First-principles data

- tetragonal TaYO4 [P-4m2], pressure: 10 GPa: GGA-PBEsol (remark: without LO-TO splitting) highest zone-center phonon frequency 705 cm⁻¹ [experiment: TaYO4 (C2/c) at ambient pressure: highest zone-centre phonon = 825 cm⁻¹ (powder, Raman at room temperature)]